IrCuB (Fdd2); r²SCAN; calculated band gap with SOC 0.00 eV
HfFeCoGa (F-43m); r²SCAN; calculated band gap with SOC 0.00 eV
tetragonal La2Sc2BiSb (I4mm); r²SCAN+rVV10; calculated band gap with SOC 0.00 eV
trigonal Y2HfP3 (P-3m1); r²SCAN; calculated band gap with SOC 0.00 eV
ScNb0.65Ta0.35O4 (P2/c), random substitutional alloy; HSE06; calculated band gap with SOC 5.25 eV; calculated smallest direct band-gap energy Eg,dir 5.26 eV; calculated bowing parameter b of the energy gap 0.61 eV
tetragonal Sn5PSe4 (I4/mmm); r²SCAN+rVV10; calculated band gap with SOC 0.00 eV
YScCu2Sn2 (P3m1); r²SCAN; calculated band gap with SOC 0.00 eV
tetragonal Zr2FePt9 (P4/mmm); r²SCAN; calculated band gap with SOC 0.00 eV
PtAu8 (I4/mmm); r²SCAN; calculated band gap with SOC 0.00 eV
hexagonal AlHf4N3 (P63/mmc); HSE06; calculated band gap with SOC 0.00 eV
rhombohedral MgPdAl6V8O32 (R3); HSE06; calculated band gap with SOC 3.16 eV
monoclinic HfTi2Pd4As4 (Pm); HSE06; calculated band gap with SOC 0.00 eV
tetragonal ScPd5Sb (P4/mmm); r²SCAN; calculated band gap with SOC 0.00 eV
YIr12B6 (R-3m); r²SCAN; calculated band gap with SOC 0.00 eV
tetragonal ScHfZrCu (P4mm); r²SCAN; calculated band gap with SOC 0.00 eV
rhombohedral K4Ac3PuTe8 (R-3m); r²SCAN+rVV10; calculated band gap with SOC 0.80 eV
monoclinic K6Au2HgO (C2/m); HSE06; calculated band gap with SOC 0.00 eV
orthorhombic Y3Ir (Cmcm); r²SCAN; calculated band gap with SOC 0.00 eV; vs experiment: Y3Ir (Pnma): band gap 0 eV (metallic, no gap)
tetragonal La5SiTe4 (I4/m); r²SCAN+rVV10; calculated band gap with SOC 0.00 eV
SrIr3Al2 (P6/mmm); r²SCAN; calculated band gap with SOC 0.00 eV
Cu2ZnSi0.25Ge0.75S4 (Pmn21), random substitutional alloy; HSE06; calculated band gap with SOC 1.93 eV; calculated bowing parameter b of the energy gap 0.38 eV
MgZnSe (Mg fraction 0.378) (F-43m), random substitutional alloy; HSE06; calculated band gap with SOC 2.73 eV; calculated bowing parameter b of the energy gap 0.35 eV
hexagonal CsHg3F9 (P6/mmm); HSE06; calculated band gap with SOC 0.00 eV
Sc2IrZn16 (R3m); r²SCAN; calculated band gap with SOC 0.00 eV
tetragonal Lu3Ir2Hg (P4/mmm); r²SCAN; calculated band gap with SOC 0.00 eV
monoclinic ScGeTe3 (P21/m); HSE06; calculated band gap with SOC 0.00 eV
tetragonal NiPdSn4 (P4/mmm); r²SCAN; calculated band gap with SOC 0.00 eV
Zn2MoO4(Se0.7Te0.3O3) (P21), random substitutional alloy; HSE06; calculated band gap with SOC 5.05 eV; calculated bowing parameter b of the energy gap 0.73 eV
SmIr2Si2 (P4/nmm); r²SCAN (remark: 4f levels left out); calculated band gap with SOC 0.00 eV
monoclinic Ca3Au3Zn (C2/m); r²SCAN; calculated band gap with SOC 0.00 eV
CeCuSb2 (P4/nmm); r²SCAN; calculated band gap with SOC 0.00 eV
orthorhombic VW2Si6 (C222); r²SCAN; calculated band gap with SOC 0.00 eV